According to GGA-PBEsol, calcium iron tin carbide (Ca2Fe2Sn2C) in C2/m has a calculated E_gap of 0.00 eV.

According to LDA, In2AlP2As in I-4m2 (-0.8% biaxial strain in the (001) plane) has a calculated E_gap of 0.99 eV.

At the r²SCAN level, Mn2AlSi3B24 in Pmn21 shows a calculated E_gap of 0.18 eV.

At the HSE06 level, BaAl4Se7 in Pc shows a calculated E_gap of 3.33 eV.

According to GGA-PBEsol, PdCu2Al3 in P4/mmm (+1.6% biaxial strain in the (001) plane, other dimensions held) has a calculated E_gap of 0.00 eV.

According to HSE06, lead iron fluoride (PbFeF5) in C2/c has a calculated E_gap of 3.92 eV.

At the r²SCAN level, TiCu5In2 intermetallic in P4/mmm shows a calculated E_gap of 0.00 eV.

At the HSE06 level, ordered Mg0.25Cd0.75S0.5Se0.5 in Fmm2 shows a calculated E_gap of 2.22 eV.

According to HSE06, francium gadolinium silver chloride (Fr2GdAgCl6) in Fm-3m has a calculated E_gap of 5.14 eV.

At the HSE06 level, iron germanide (Fe3Ge2) in R-3m (spins parallel) shows a calculated E_gap of 0.00 eV.

According to r2SCAN+rVV10, SrPoO3·H2O in P2_1/c has a calculated E_gap of 4.12 eV.

At the HSE06 level, a random mixed crystal of Ba4Nb1.25Ta0.75O9 in P6_3/m shows a calculated E_gap of 5.28 eV.

At the RS-DDH level, ordered BeS0.5Se0.5 in I-42d (+1.6% uniaxial strain along [100], other dimensions held) shows a calculated E_gap of 3.91 eV.

According to HSE06, PtSeO3 in C2/m has a calculated E_gap of 2.10 eV.

According to GGA-PBEsol, barium lanthanum niobium oxide (BaLa2Nb2O9) in I4/mmm has a calculated E_gap of 1.53 eV.

According to r²SCAN, NaCrS2 in P-3m1 (on the lattice of NaCrSe2) has a calculated E_gap of 1.57 eV.

In experiments on NiSi (Pnma), the band gap is 0 eV (metallic, no gap). According to HSEsol+SOC, nickel silicide (NiSi) in P4/nmm has a calculated E_gap of 0.00 eV.

According to HSE06+D3(BJ), hafnium tin telluride (HfSn2Te6) in C2/m has a calculated E_gap of 0.00 eV.

According to DD-RSH-CAM with spin-orbit coupling, Ba2GeSi3O10 in P21 has a calculated E_gap of 8.60 eV.

At the r2SCAN+U+rVV10 level, thallium cobalt indium chloride (TlCoInCl6) in C2 shows a calculated E_gap of 2.88 eV.

As measured, GaAl2N3 (alloy, P63mc) has a band gap of 4.87 eV (film, optical transmittance and reflectance). At the LDA level, gallium aluminum nitride (GaAl2N3) in Imm2 shows a calculated E_gap of 3.25 eV.

According to HSE06, Y6PtI10 in P-1 has a calculated E_gap of 1.09 eV.

At the G0W0 with spin-orbit coupling level, KYSiS4 in P21 shows a calculated E_gap of 4.72 eV.

At the r²SCAN level, AgPd3S4 in P42/m shows a calculated E_gap of 0.00 eV.